crystal & symmetry & case & method & remark & calculated energy band gap [eV] & experimental value \\
\hline
InAg$_{2}$Sc$_{3}$ & P4/mmm & on the lattice of Sc3Zn2In & HSE06 hybrid DFT & - & 0.00 & - \\
TaBiBa$_{2}$O$_{6}$ & R-3 & at 6 GPa & HSE06@PBE & - & 3.51 & TaBiBa2O6 (R-3): band gap 3.2 eV (film, 40 nm, optical absorption) \\
PbTmCuSe3 & Pnma & - & HSE06 hybrid DFT & 4f levels left out & 1.96 & - \\
VInO$_{4}$ & I4$_{1}$/a & on the lattice of ScVO4 & SCAN & - & 2.04 & - \\
HfBi$_{2}$CdO$_{6}$ & R3 & - & r2SCAN+D3(BJ)-ATM & - & 3.40 & - \\
Al$_{2}$AgLiS$_{4}$ & I-4 & - & HSE06+D3 & - & 3.99 & - \\
Zr4CoAg & P4/mcc & (101) surface, 4.1 Å film & HSE06 hybrid DFT & - & 0.00 & - \\
RhSrSbO$_{6}$ & P312 & - & HSE06 hybrid DFT & - & 1.40 & - \\
SnPb$_{2}$Se$_{3}$ (010) & Cmmm & 9.1 Å film & DFT (PBEsol) & - & 0.15 & SnPb2Se3 (alloy, Fm-3m): band gap 0.1 eV (film, doped, 2 K, infrared Landau-level magneto-spectroscopy) \\
Sn$_{3}$Se$_{4}$ & R-3m & - & HSE06 hybrid DFT & - & 0.00 & - \\
RbErMgCl6 & P-31c & - & HSE06 hybrid DFT & 4f levels left out & 6.94 & - \\
CaSnBi2 & I-42d & - & r2SCAN meta-GGA & - & 0.23 & - \\
YAgSe2 & P2/m & - & RS-DDH & - & 2.50 & - \\
Mg4AuCu & I422 & - & DFT-LDA & - & 0.00 & - \\
C$_{14}$H$_{15}$NO$_{6}$ & P-1 & - & HSE06 hybrid DFT & - & 3.43 & - \\
Ac$_{2}$Ge$_{2}$Te & R-3m & - & HSE06 hybrid DFT & - & 0.00 & - \\
NaCl-type YbSe & - & - & SCAN & - & 0.00 & band gap 1.35 eV (lower end of a quoted experimental range) \\
WNa$_{2}$F$_{6}$ & P4$_{2}$/mnm & - & HSE06 hybrid DFT & - & 2.11 & - \\
AuNiBa$_{6}$ & P-31c & +0.75% shear strain between [1-100] and [0001] & HISS & - & 0.00 & - \\
C$_{12}$H$_{22}$O$_{4}$ & P-1 & - & HSE06 hybrid DFT & - & 6.86 & - \\
C2H5N3OS & P21/c & - & r2SCAN+rVV10 & - & 3.95 & - \\
Ti$_{2}$MnNa$_{2}$Se$_{6}$ & C2/m & - & HSE06 hybrid DFT & - & 0.94 & - \\
Zn3Cr2O8 & Cmce & - & r2SCAN+U & - & 0.00 & - \\
NbRu2Al3 & P4/mmm & +2.25% shear strain between [001] and [100] & MS-PBEl & - & 0.00 & - \\